DFT results

crystal; space group; case; method; remark; result; experiment
TlMgPuBr6; P-31c, trigonal; -; r2SCAN+rVV10; -; "sizes of spin moments (with spin-orbit coupling, Pu) 4.64 μB; net spin moment (with spin-orbit coupling) 4.86 μB per formula unit"; -
Sc3O4; P-3, trigonal; -; DFT-r2SCAN; -; calculated band gap 0.0 eV; -
TaMnSi; P-62m; (11-21) surface, ending in MnSi over Ta; DFT-r2SCAN; -; work function 4.4 eV; -
CuInHfS4; Imma, orthorhombic; Va_In center; r2SCAN with HSE06 band edges; further charges may be stable; "transition level above valence band (+1/-1) 0.51 eV; transition level below conduction band (+1/-1) 0.79 eV; transition level above valence band (-1/-3) 0.53 eV; transition level below conduction band (-1/-3) 0.77 eV"; -
cubic ZnS(110) covered by tetragonal TiAlN2(001) [rock salt (100)]; -; -; r2SCAN+rVV10 with HSE06 band edges; this method failed a lab check: a barrier's change between two metals on one substrate; "electron barrier 0.72 eV; hole barrier 2.69 eV"; -
thallium hexafluorophosphate (TlPF6); R-3m, rhombohedral; -; DFT-r2SCAN; -; volume 15 Å³/atom; TlPF6 (Pa-3): volume 15.64 Å³/atom (diffraction)
ordered Ba0.5Ca0.5S; R-3m, rhombohedral; at 600 K; r2SCAN+rVV10; -; "lattice thermal conductivity within one 100 nm grain (a) 2.0 W/(m K); lattice thermal conductivity within one 100 nm grain (b) 2.0 W/(m K); lattice thermal conductivity within one 100 nm grain (c) 1.5 W/(m K)"; -
Hf3Se4Te2; P-3m1; -; r2SCAN+D3(BJ); -; lowest optical phonon at the zone centre (negative if imaginary) 17.16 cm⁻¹; -
TiWFe4; F-43m, cubic; -; DFT-r2SCAN; -; "states at Fermi level with spin-orbit coupling 1.00 per eV per atom; cohesive energy with spin-orbit coupling 5.08 eV/atom"; -
hexagonal La2O3; P-3m1; Si on La's site next to Zr on La's site; DFT-HSE06; the host may rearrange around Si_La–Zr_La(+3); net spin moment (charge +3) 1 μB; -
non-crystalline La0.39Si0.32Al0.29O0.712N0.632; -; -; r2SCAN with HSE06's shift; a learned potential made the glass; "calculated Tauc gap 3.953 eV; refractive index at 633 nm 2.062"; -
Hf3ZrO8; P1; interstitial Zr; r2SCAN with HSE06 band edges; further charges may be stable; transition level below conduction band (+1/0) 1.75 eV; -